Simulation summary

monoclinic Ba2Pd(AsO4)2 (C2/m), (10-1) facet, O termination above O, from the bulk band edges; DFT-HSE06; surface ionization potential (IP): 7.5 eV
Y2Mo3O12 (C2/c); DFT-r2SCAN; mean atomic volume: 13 A^3/atom [measured: Y2Mo3O12 (P-421m): volume 16.54 Å³/atom (293 K, diffraction)]
Sc2ZnS (R-3m); DFT-r2SCAN; crystal density: 4.09 g/cm3; ΔE vs. competing phases: 86 meV atom⁻¹; E_coh: 4.30 eV per atom; electronic DOS g(E_F): 0.52 per eV per atom
stannite Cu2HgGeTe4; r2SCAN+rVV10; G: 22 GPa; Young's modulus (Y): 59 GPa
tetragonal Y2Ga9Sn (P4/mmm); DFT-r2SCAN; real dielectric function ε_1(633 nm): -34; imaginary part of the dielectric function at 633 nm: 31
triclinic CaIn2PbI3Br3 (P1); DFT-PBEsol; mean atomic volume: 39 A^3/atom
BaRh2Zn5 (Immm); DFT-r2SCAN; R(450 nm): 55 %; R(550 nm): 58 %; R(633 nm): 64 %; R(650 nm): 64 %
orthorhombic calcium metatantalate (CaTa2O6) (Pnma); DFT (LDA) (remark: of the electrons alone, at long wavelengths); refractive index: 2.25; birefringence δ: 0.203
orthorhombic ZnBe2Te3 (Imm2), temperature: 300; Boltzmann equation in r2SCAN; isotropic average of the lattice thermal conductivity tensor at 300 K (Boltzmann transport, r2SCAN meta-GGA): 20.64 W m-1 K-1; minimum over directions of the r2SCAN lattice thermal conductivity (LTC) at 300 K: 18.2 W m-1 K-1; lattice thermal conductivity anisotropy ratio κ_max/κ_min at 300 K (BTE, r2SCAN): 1.32; mean relative phonon linewidth at 300 K (BTE, r2SCAN): 0.58 %; wave-like tunneling fraction of the lattice thermal conductivity at 300 K from the Boltzmann transport equation with r2SCAN: 0.33 %
tetragonal Ag2MgSnS4 (I-4); DFT-HSE06; computed band-gap energy: 1.9 eV
monoclinic potassium hydrogen oxalate (KHC2O4) (P21/c); r2SCAN+rVV10; stiffness coefficient c11: 47.9 GPa; stiffness coefficient c12: 20.4 GPa; stiffness coefficient c13: 36.4 GPa; stiffness coefficient c22: 58.4 GPa; stiffness coefficient c23: 21.4 GPa; stiffness coefficient c33: 40.8 GPa
monoclinic Li3AgPu2S6 (C2/m); DFT-r2SCAN; V_zz at the Ag nucleus: 1.48 ×10²¹ V/m²; EFG asymmetry (Ag): 0.52
Ca2VIr3 (P63/mmc); DFT-PBEsol; elastic stiffness c33: 251.9 GPa; elastic stiffness c44: 39.36 GPa; Poisson's ratio from the Hill-averaged bulk and shear moduli: 0.327; longitudinal sound speed in the polycrystalline material: 4.665 km/s; polycrystalline transverse sound velocity: 2.368 km/s; Debye temperature Θ_D from the average sound velocity: 306.3 K
Nb6FeGa2 (P-62m); DFT-r2SCAN; net magnetic moment μ: 0.0 Bohr magnetons per atom
La3CrWO6S3 (P63/m), (11-20) surface, ending in half a plane of La over S; DFT-r2SCAN; out-of-plane displacement of outer lanthanum atoms (positive away from the slab centre): -0.48 Å
NdSe (100) grown on Ag2BaS2 (10-11); r2SCAN+rVV10; shortest interatomic distance across the interface: 2.77 Å; interfacial dipole: -0.07 eV